Calculated properties

AgVP2Se6 (P1) was studied in r2SCAN+rVV10, where its integrated intensity of the strongest infrared band equals 390 km/mol per formula unit, its summed intensity of all IR-active modes per unit volume equals 6.45 km/mol per Å³, its fraction of the total IR intensity in the strongest line equals 26 % and its highest Γ-point phonon frequency without LO–TO splitting equals 498 cm^-1. When AgVP2Se6 (C2) is measured, the highest zone-centre phonon is 511 cm⁻¹ (295 K, Raman scattering).